Compound  Space group  Case  Functional  Mean atomic volume [Å³ per atom]  lab value
BOCl  Pca21  no spin  r²SCAN+rVV10  12.5  -
HfHgF₆  R3̄  -  r²SCAN  16.2  -
Be₃Mo  R3̄m  -  PBE  9.7  -
ordered Rb₀.₅K₀.₅Br₃  P2/m  -  r²SCAN  37.1  -
RuO₂  P4₂/mnm  -  PET-OMAD-S (machine-learned potential)  10.3  volume 10.46 Å³/atom (diffraction)
PtIBr  P3m1  -  r²SCAN+D4  31.5  -
ordered ScGa₀.₅Al₀.₅O₃  Cm  -  PBE  11.0  -
NiLaSiH  P3m1  -  r²SCAN  16.1  -